With RS-DDH, we obtain for a Cu_Zn center in ordered Mg₀.₅Zn₀.₅O in P4/nmm, No. 129 (on 1 of 8 sublattice sites) (remark: doubtful) a calculated widest band gap in the vicinity of the Fermi level of 4.121 eV. In experiments on Mg0.5Zn0.5O (alloy, P63mc), the band gap is 4.5 eV (film). Calculations on a Sb_Zn center in ZnSr₂Si₂O₇ in P4̄2₁m, No. 113 (on 1 of 4 sublattice sites) with r2SCAN+D3(BJ)-ATM (remark: doubtful) yield a calculated widest band gap in the vicinity of the Fermi level of 1.761 eV. Calculations on a Sb_Al center in cubic AlN in F4̄3m, No. 216 (on 1 of 27 sublattice sites) with hybrid DFT (HSE06) yield a calculated widest band gap in the vicinity of the Fermi level of 3.111 eV, a calculated energy gap between occupied and unoccupied states of 0.469 eV, a total magnetic moment per cell of 0.000 Bohr magnetons and a maximum local spin moment of 0.000 Bohr magnetons. In the lab, undoped AlN (zinc blende, F-43m) shows a band gap of 5.34 eV (indirect). Calculations on Mg3CdZn2O6 in P-4m2 with hybrid DFT (HSE06) yield a calculated widest band gap in the vicinity of the Fermi level of 2.534 eV and a calculated energy gap between occupied and unoccupied states of 2.534 eV. Calculations on La3Fe5O12 in Ia-3d with hybrid DFT (HSE06) yield a calculated widest band gap in the vicinity of the Fermi level of 2.890 eV, a calculated energy gap between occupied and unoccupied states of 2.890 eV and a maximum local spin moment of 4.254 Bohr magnetons. With hybrid DFT (HSE06), we obtain for an As_S center (5-fold site) in YLaS₃ in P2₁/m, No. 11 (on 1 of 24 sublattice sites) a calculated widest band gap in the vicinity of the Fermi level of 1.254 eV, a calculated energy gap between occupied and unoccupied states of 1.254 eV, a total magnetic moment per cell of 1 Bohr magnetons and a maximum local spin moment of 0.489 Bohr magnetons. Calculations on a Sn_As center (site 1 of 5) in Al₄Ga₃P₂As₅ in R3m, No. 160 (on 1 of 15 sublattice sites) with DFT (r2SCAN) yield a calculated widest band gap in the vicinity of the Fermi level of 0.769 eV and a calculated energy gap between occupied and unoccupied states of 0.000 eV. With AK13, we obtain for a Li_Ga center in chalcopyrite GaCuS₂ (on 1 of 8 sublattice sites) a calculated widest band gap in the vicinity of the Fermi level of 1.965 eV and a calculated energy gap between occupied and unoccupied states of 0.000 eV. Experimentally, undoped GaCuS2 (chalcopyrite, I-42d) has a band gap of 2.4 eV (direct).